{"compound": "C15 CaNi2", "space_group": "Fd-3m", "system": "double counting: fixed, kelvin: 600", "measured": "CaNi2 (Fd-3m): band gap 0 eV (a metal, no gap), Sommerfeld coefficient 18 mJ/(mol K²) (by relaxation calorimetry, on a single crystal)", "method": "PBEsol+DMFT at 600 K with a fixed double counting, paramagnetic", "band gap of the paramagnetic state from DMFT [eV]": 0.0, "effective mass enhancement from dynamical mean-field theory": 1.5, "DMFT electronic specific heat coefficient per formula unit [mJ/(mol K²)]": 10.8, "largest PM-state long-lived site magnetic moment along one axis calculated with DMFT [Bohr magnetons]": 0.1, "largest single-axis instantaneous local moment from dynamical mean-field theory [Bohr magnetons]": 0.95}
{"compound": "L21 HfPd2Al", "measured": "linear thermal expansion coefficient 14 10⁻⁶/K (cubic Heusler, 293 to 723 K, high-temperature powder x-ray diffraction)", "method": "PBEsol", "lowest optical-branch frequency at the BZ center (negative for an imaginary mode) [cm-1]": 81.12, "direction-averaged CLTE at 300 K [ppm/°C]": 11.79, "Grüneisen parameter at 300 K": 2.444, "molar heat capacity at constant pressure and 300 K [J/(mol K)]": 99.56, "entropy at 298.15 K [J/(mol K)]": 164.76}
{"compound": "tetragonal Ga2AlSb3", "space_group": "I-4m2", "method": "PET-OMAD-S (machine-learned potential)", "lowest optical-branch frequency at the BZ center (negative for an imaginary mode) [cm-1]": 54.15, "direction-averaged CLTE at 300 K [ppm/°C]": 6.462, "Grüneisen parameter at 300 K": 0.690, "molar heat capacity at constant pressure and 300 K [J/(mol K)]": 141.42, "entropy at 298.15 K [J/(mol K)]": 222.78}
{"compound": "B2 MoW", "space_group": "Pm-3m", "method": "PET-OMAD-S (machine-learned potential)", "direction-averaged CLTE at 300 K [ppm/°C]": 5.397, "Grüneisen parameter at 300 K": 1.799, "molar heat capacity at constant pressure and 300 K [J/(mol K)]": 47.32, "entropy at 298.15 K [J/(mol K)]": 62.54}
{"compound": "tetragonal NiAlSi2P4", "space_group": "I-42m", "method": "a learned potential, quasi-harmonic to first order, at constant pressure, on a structure that the potential relaxed and DFT didn't", "heat capacity at constant pressure at 300 K by a learned potential [J/(mol K)]": 164.0}
{"compound": "β-boron oxide (B2O3)", "measured": "B2O3 (phase not stated): standard entropy 53.97 J/(mol K) (298 K, crystalline)", "method": "r2SCAN, harmonic", "ω_upper/ω_lower of the lowest phonon gap (r2SCAN, 1 if none)": 1, "zero-point energy E_ZP from r2SCAN phonons [meV/atom]": 135.0, "r2SCAN vibrational entropy at 298 K [J/(mol K)]": 33.5}
{"compound": "orthorhombic AgZnAl", "space_group": "Ama2", "method": "PBEsol, quasi-harmonic to first order, at constant pressure, with the electrons' part, if any", "isobaric heat capacity C_p at 300 K (PBEsol) [J/(mol K)]": 74.7}
{"compound": "Nd3LuN3", "space_group": "Pm-3m", "method": "a learned potential, quasi-harmonic to first order, at constant pressure, on a structure that the potential relaxed and DFT didn't", "heat capacity at constant pressure at 300 K by a learned potential [J/(mol K)]": 158.9}
{"compound": "NaH", "space_group": "Fm-3m", "measured": "linear thermal expansion coefficient 64 10⁻⁶/K (295 K, quoted from Handbook of Physical Quantities), heat capacity 36.4 J/(mol K) (298.15 K, evaluated compilation), standard entropy 40 J/(mol K) (298.15 K, evaluated compilation)", "method": "PBE", "remark": "doubtful", "direction-averaged CLTE at 300 K [ppm/°C]": 37.32, "Grüneisen parameter at 300 K": 1.285, "molar heat capacity at constant pressure and 300 K [J/(mol K)]": 36.12, "entropy at 298.15 K [J/(mol K)]": 39.00}
{"compound": "double perovskite Ba2MgMoO6", "method": "PBEsol, harmonic", "top-to-bottom frequency ratio of the lowest-lying gap in the PBEsol phonon spectrum (1 when there is no gap)": 1.09, "PBEsol zero-point energy [meV/atom]": 58.9, "PBEsol vibrational entropy S_vib at 298 K [J/(mol K)]": 222, "harmonic C_v(298 K) from PBEsol [J/(mol K)]": 200, "PBEsol phonon frequency of the octahedral tilting mode (imaginary shown as negative) [cm-1]": 122}
{"compound": "orthorhombic KMnVO4", "space_group": "Pca21", "method": "a learned potential, harmonic, on a structure that the potential relaxed and DFT didn't", "upper edge divided by lower edge of the lowest-frequency gap in the phonon spectrum computed with a machine-learning force field (1 without a gap)": 1.04, "zero-point energy from a machine-learned potential [meV/atom]": 63.1, "vibrational contribution to the entropy at T = 298 K (ML potential) [J/(mol K)]": 175.0}
{"compound": "cubic lithium bismuthide (Li3Bi)", "method": "PET-OMAD-S (machine-learned potential)", "lowest optical-branch frequency at the BZ center (negative for an imaginary mode) [cm-1]": 164.7, "direction-averaged CLTE at 300 K [ppm/°C]": 38.14, "Grüneisen parameter at 300 K": 1.570, "molar heat capacity at constant pressure and 300 K [J/(mol K)]": 94.32, "entropy at 298.15 K [J/(mol K)]": 123.20}
{"compound": "tetragonal Al2PN", "space_group": "P-4m2", "method": "PET-OMAD-S (machine-learned potential)", "lowest optical-branch frequency at the BZ center (negative for an imaginary mode) [cm-1]": 211.6, "direction-averaged CLTE at 300 K [ppm/°C]": 6.021, "Grüneisen parameter at 300 K": 1.048, "molar heat capacity at constant pressure and 300 K [J/(mol K)]": 75.80, "entropy at 298.15 K [J/(mol K)]": 66.28}
{"compound": "Ba2NBr", "space_group": "C2/m", "method": "PBEsol", "direction-averaged CLTE at 300 K [ppm/°C]": 16.66, "Grüneisen parameter at 300 K": 1.527, "molar heat capacity at constant pressure and 300 K [J/(mol K)]": 98.44, "entropy at 298.15 K [J/(mol K)]": 176.16}
{"compound": "trigonal CaCd2As2", "space_group": "P-3m1", "method": "PBEsol", "lowest optical-branch frequency at the BZ center (negative for an imaginary mode) [cm-1]": 63.82, "direction-averaged CLTE at 300 K [ppm/°C]": 15.27, "linear thermal expansion coefficient perpendicular to the c axis at 300 K [ppm/°C]": 12.70, "c-axis coefficient of thermal expansion (CTE) at 300 K [ppm/°C]": 20.42, "Grüneisen parameter at 300 K": 1.495, "molar heat capacity at constant pressure and 300 K [J/(mol K)]": 122.85}
{"compound": "orthorhombic Zr3C2", "space_group": "Fddd", "method": "a learned potential, quasi-harmonic to first order, at constant pressure, on a structure that the potential relaxed and DFT didn't", "heat capacity at constant pressure at 300 K by a learned potential [J/(mol K)]": 98.5}